First-principles data

NiAu2Ag (Cm, monoclinic) by AM05 (remark: doubtful: it includes the strain energy of another functional's geometry) → ΔH_f 0.10 eV atom⁻¹
orthorhombic perovskite SrNbO3 by DFT-r2SCAN → Fermi-level density of states 0.26 per eV per atom
Pd2AgSn2 (P-3m1) by DFT-r2SCAN → elastic modulus c11 139 GPa, elastic modulus c12 88.7 GPa, elastic modulus c13 76.7 GPa, elastic modulus c33 207 GPa, elastic modulus c44 32.4 GPa, elastic modulus c14 -8.0 GPa
Cs2Li2SiTe4 (P-1, triclinic) by r²SCAN+rVV10 → cesium 5p occupation number per atom 6.0, DOS-weighted average of E − E_VBM over occupied Cs 5p states -8.38 eV, silicon 3p occupation number per atom 2.5, tellurium 5s occupation number per atom 1.8, DOS-weighted average of E − E_VBM over occupied Te 5s states -10.17 eV, tellurium 5p occupation number per atom 4.8
Cu2HgSiSe4 (I-42m, tetragonal) by DFT-HSE06 → ΔH_f -0.42 eV atom⁻¹
Heusler TiCo2Al (Fm-3m, cubic) by DFT-r2SCAN → density of electronic states g(E) within roughly 0.2 eV on either side of the Fermi level 0.294 states/eV per atom, avg. Fermi velocity v_F 4.583 10⁵ m/s, spin polarization near the Fermi level 98.96 %, largest atomic spin magnetic moment 0.817 Bohr magnetons [expt.: ordered moment 0.35 μB (for Co)]
C52H46S4 (P-1, triclinic) by HSE06+D3 → crystallographic density D_x 1.227 g/cm^3, mean nearest-neighbour distance 1.151 angstrom, lattice parameter along the a axis 8.957 angstrom, cell length b 9.853 angstrom, lattice constant c 12.42 angstrom, average first-shell bond length around the S site 1.647 angstrom
Rh5PdZn6 (Cmmm, orthorhombic) by DFT-r2SCAN → unscreened plasma energy of the conduction electrons 6.12 eV, minimum Drude plasma frequency over polarization directions 5.86 eV, first (lowest) plasmon energy 19.19 eV, −Re(ε)/Im(ε) at a wavelength of 633 nm 0.08, solar absorptance of an opaque sample 37 %, luminous transmittance of a 10 nm thick film 29 %
SnSi3C2Ge2 (Fmm2, orthorhombic) by MACE-MPA-0 (machine-learned potential) (remark: doubtful: it relaxed to a cell whose proportions differ from the given one's by over 8%) → lowest zone-centre optic mode frequency (negative when imaginary) 56.98 1/cm
Al4NbC5 (I4/m, tetragonal) by PBEsol+DMFT → maximum long-time d-shell magnetic moment in the paramagnetic phase 0.064 Bohr magnetons, largest equal-time local magnetic moment of any d shell 1.599 Bohr magnetons, effective mass enhancement 1.003
TiGeO3 (R-3, rhombohedral) by r²SCAN+U+rVV10 → crystallographic density D_x 4.05 g/cm^3, energy above the lowest-energy combination of other phases 119 meV per atom
AlBSb2 (R3m) by BLYP → density of electronic states g(E) within roughly 0.2 eV on either side of the Fermi level 0.028 states/eV per atom
Sr3Er2O5Cl2 (I4/mmm, tetragonal) by DFT-r2SCAN (remark: 4f levels left out) → theoretical band-gap energy 4.06 eV
2H-copper gallium oxide by DFT-r2SCAN → Fröhlich-model mass m* of valence-band holes 5.2 mₑ, Frohlich mass (electron) 0.49 mₑ
C16H9F4IN4O (P-1, triclinic) by r²SCAN+rVV10 → volume per atom 10.9 Å³ per atom
B2 strontium sulfide, hole-type charge carriers by r²SCAN with spin–orbit coupling → (S²σ/τ)_max at T = 300 K 14 ×10¹⁰ W/(m K² s), (S²σ/τ)_max at T = 600 K 42 ×10¹⁰ W/(m K² s), (S²σ/τ)_max at T = 900 K 89 ×10¹⁰ W/(m K² s)
LaRu (Pnma) by DFT-r2SCAN → reflectivity for light of wavelength 450 nm 54 %, reflectivity for light of wavelength 550 nm 54 %, reflectivity for light of wavelength 633 nm 56 %, reflectivity for light of wavelength 650 nm 56 %
Ba2NiNbO6 (Fm-3m, cubic) by r²SCAN+U → shear modulus μ 69.3 GPa, tensile modulus 178 GPa, Poisson's ratio ν 0.29, crystallographic density D_x 6.63 g/cm^3, K 139 GPa, A_U 0.99
CaMg2Ti2O7 (Cmc21), at 600 K by DFT-r2SCAN → frequency below which phonons contribute 50% of κ_L 82 1/cm, frequency below which phonons contribute 90% of κ_L 298 1/cm
Y2RhIr (P4/mmm, tetragonal) by DFT-r2SCAN → CIE L* 75, CIELAB a* 7, CIELAB b* 19, chroma C* 21
BaMnVF7 (C2/c, monoclinic) by r²SCAN+U → barium 5p occupation number per atom 6.0, DOS-weighted average of E − E_VBM over occupied Ba 5p states -11.20 eV, manganese 3d occupation number per atom 5.1, DOS-weighted average of E − E_VBM over occupied Mn 3d states -1.93 eV, vanadium 3d occupation number per atom 2.9, DOS-weighted average of E − E_VBM over occupied V 3d states -2.44 eV
La3CuGeSe7 (P63, hexagonal), lanthanum-site zirconium by DFT-HSE06 → charge-state transition level (+1/0) referenced to the VBM 1.64 eV, donor ionization energy (+1/0) 0.51 eV
RhCo4NiGa2 (R-3m, rhombohedral) by DFT-r2SCAN → density of electronic states g(E) within roughly 0.2 eV on either side of the Fermi level 0.526 states/eV per atom, spin polarization near the Fermi level -35.01 %, largest atomic spin magnetic moment 1.644 Bohr magnetons
a-HfSiO4 covered by CrHf by r²SCAN with HSE06 band edges (remark: a learned potential made the glass; doubtful) → Schottky barrier to the valence band 4.85 eV
LiCa2InGe2 (Pnma, orthorhombic), (101) face, terminated by Li over LiGe by DFT-r2SCAN → outward relaxation of surface Li atoms relative to the slab center -0.21 angstrom
C2N2H5Cl (Cmc21, orthorhombic), ultrathin sheet, 2 ML by TASK (remark: doubtful) → surface EA 2.59 eV
AgInTeS (Cc, monoclinic), tellurium-site fluorine, at the allowed chemical potentials that minimize its formation energy by r²SCAN+rVV10 with HSE06 band edges → defect formation energy at the valence band maximum (q = +1) 0.66 eV, defect formation energy at the valence band maximum (q = -1) 2.70 eV
Ca8Rh2Zn (Cm) by DFT-r2SCAN → first-neighbor distance r(Ca–Rh) 2.90 angstrom, first-neighbor distance r(Ca–Zn) 3.18 angstrom
Ru4CuAl5 (P4/mmm) by PET-OMAD-S (machine-learned potential) → volume per atom 13.1 Å³ per atom
Fe2SiSe (Cmcm, orthorhombic) by PBEsol+DMFT → maximum long-time d-shell magnetic moment in the paramagnetic phase 1.823 Bohr magnetons, largest equal-time local magnetic moment of any d shell 2.336 Bohr magnetons, effective mass enhancement 3.753
a-ZrO2 covered by crystalline MoVN2, with 2 interfacial O atoms per nm² by r²SCAN with HSE06 band edges (remark: a learned potential made the glass; doubtful) → Schottky barrier to the valence band 3.512 eV
RbCr3S3 (P63/m, hexagonal) by DFT-HSE06 → theoretical band-gap energy 1.87 eV